- monoclinic SrPb5Te6 (No. 12), (010) biaxial strain, ε = +4.5%: r2SCAN meta-GGA volume 37.6 Å³ per atom
- tetragonal RuRh4Ti5 (No. 123): PET-OMat-S (machine-learned potential) volume 14.9 Å³ per atom
- α-cristobalite SiO2 (P41212): PET-OMat-S+D3(BJ) (machine-learned potential) volume 13.9 Å³ per atom [observed: volume = 14.11 Å³/atom (10 K, diffraction)]
- monoclinic RbWCl6 (No. 15): r2SCAN+U+rVV10 volume 26.3 Å³ per atom
- Mg2CdZnTe4 (Cm): vdW-DF-cx volume 33.3 Å³ per atom
- tetragonal LiMnSb (No. 129): MACE-MPA-0 (machine-learned potential) (remark: not the ground state) volume 21.8 Å³ per atom
- cubic perovskite SrFeO3 (No. 221), (110) biaxial strain, ε = -1.5%: GGA-PBEsol volume 10.6 Å³ per atom
- Co0.254Ni0.746 (No. 225), statistically disordered mixed crystal: r2SCAN meta-GGA volume 10.6 Å³ per atom
- trigonal GaBNP (No. 156), (10-10) biaxial strain, ε = -4.5%: vdW-DF-cx volume 11.2 Å³ per atom
- cubic CaY6Se8 (No. 225): r2SCAN+rVV10 volume 25.1 Å³ per atom
- trigonal HfCo2Bi (No. 143): r2SCAN+rVV10 volume 17.2 Å³ per atom
- hexagonal RaZrSe3 (No. 185): r2SCAN+rVV10 volume 29.5 Å³ per atom
- Mg2CdZnO4 (P3m1): r2SCAN meta-GGA volume 12.9 Å³ per atom
- hexagonal Sc3FeGa3Ge2 (No. 189), (10-10) biaxial strain, ε = -2%: r2SCAN meta-GGA volume 16.4 Å³ per atom
- Ti3PN2 (P63/mmc): r2SCAN meta-GGA volume 11.2 Å³ per atom
- orthorhombic Ba2ZnSb (No. 38): r2SCAN+rVV10 volume 36.9 Å³ per atom
- monoclinic NaNd2OsO6 (No. 14): r2SCAN meta-GGA volume 13.0 Å³ per atom [observed: volume = 12.94 Å³/atom (294 K, diffraction)]
- monoclinic ordered CaMnRhAs0.5P1.5 (No. 5): r2SCAN+rVV10 volume 15.7 Å³ per atom
- orthorhombic CdAlAsO (No. 29): r2SCAN+rVV10 volume 18.6 Å³ per atom
- Fe3NiAs2 (Pmc21): r2SCAN meta-GGA volume 13.7 Å³ per atom
- tetragonal TiNbAu8Ag2 (No. 123): PET-OMat-S (machine-learned potential) volume 17.8 Å³ per atom
- monoclinic PaZrSe4 (No. 12): r2SCAN+rVV10 volume 28.3 Å³ per atom
- tetragonal NaI3O8 (No. 81): r2SCAN meta-GGA volume 16.0 Å³ per atom
- monoclinic Ce8Pt2HfO20 (No. 5): r2SCAN+U volume 13.2 Å³ per atom